Computed values

1. trigonal GaCaGeH (P3m1): DFT (PBE) E_f -0.4 eV per atom
2. NbRhCoAl (P4mm): DFT (r2SCAN) E_f -0.5 eV per atom
3. orthorhombic LaSb2 (Cmce): DFT (r2SCAN) E_f -1.0 eV per atom [expt.: formation enthalpy -0.954 eV/atom (300 K, direct-reaction isoperibol calorimetry)]
4. rhombohedral CuNi3MgLa (R3m): DFT (r2SCAN) E_f -0.2 eV per atom
5. C15 Rh2Ca: DFT (r2SCAN) E_f -0.4 eV per atom
6. rhombohedral TlAu3Rb2As2 (R-3m): r²SCAN+rVV10 E_f -0.3 eV per atom
7. bixbyite-type Pr2O3: DFT (r2SCAN) E_f -3.6 eV per atom [expt.: formation enthalpy -1827.6 kJ/mol, or -3.7884 eV/atom (cubic, 298 K)]
8. orthorhombic TaO2I (Cmcm): hybrid DFT (HSE06) E_f -2.2 eV per atom
9. cubic Ta3Rh (Pm-3m): PET-OMAD-S (machine-learned potential) E_f -0.1 eV per atom
10. tetragonal NbZrHf2N4 (I-4m2): DFT (PBEsol) E_f -1.7 eV per atom
11. rhombohedral BaHSBr (R3m): r²SCAN+rVV10 E_f -1.6 eV per atom
12. tetragonal Bi3O4I (P4/mmm): r²SCAN+rVV10 E_f -1.3 eV per atom
13. orthorhombic W4AlTi (Cmme), 2 + 2 superlattice: vdW-DF-cx (remark: doubtful: it includes the strain energy of another functional's geometry) E_f 0.0 eV per atom
14. rhombohedral ZnBeFe4V2 (R-3m): DFT (PBEsol) E_f -0.2 eV per atom
15. tetragonal Al3BaGe (I4mm): DFT (r2SCAN) E_f -0.3 eV per atom
16. monoclinic Cu3RbCl4 (C2): r²SCAN+rVV10 E_f -1.0 eV per atom
17. tetragonal GaSr2O3Cl (P4/nmm), no spin: r²SCAN+U E_f -2.8 eV per atom
18. CdIn2SnO4 (P-3m1): PBE+D3(BJ) E_f -1.0 eV per atom
19. B1 ScSe: DFT (PBE) E_f -1.6 eV per atom
20. hexagonal MoNb3N4 (P-6m2): SevenNet-0 (machine-learned potential) E_f -0.8 eV per atom
21. rhombohedral Tl5CaO2 (R-3m): DFT (r2SCAN) E_f -1.0 eV per atom
22. MgCu2-type Al2La: optB88-vdW E_f -0.5 eV per atom [expt.: formation enthalpy -150.62 kJ/mol (298 K)]
23. monoclinic NaBPO4F (Cc): DFT (r2SCAN) E_f -2.6 eV per atom
24. orthorhombic Sn2Th (Cmcm): DFT (r2SCAN) E_f -0.6 eV per atom
25. monoclinic VBr3 (C2/m): r²SCAN+U E_f -1.1 eV per atom [expt.: VBr3 (BiI3 type, R-3): formation enthalpy -447 kJ/mol]
26. monoclinic Fe2Li3As3O8 (Pm): r²SCAN+U E_f -1.6 eV per atom
27. trigonal MoWTaAs3 (P3m1): DFT (r2SCAN) E_f -0.2 eV per atom
28. tetragonal Cu2BaSi2 (I4/mmm): DFT (r2SCAN) E_f -0.3 eV per atom
29. cubic RuLi4H6 (Im-3m): r²SCAN+rVV10 E_f -0.5 eV per atom
30. orthorhombic Al3P2As (Imm2): DFT (PBEsol) E_f -0.5 eV per atom
31. SmMg3Rh2Hg2 (P4/mmm): DFT (r2SCAN) E_f -0.4 eV per atom
32. triclinic SiIF5 (P1): r²SCAN+D4 E_f -2.6 eV per atom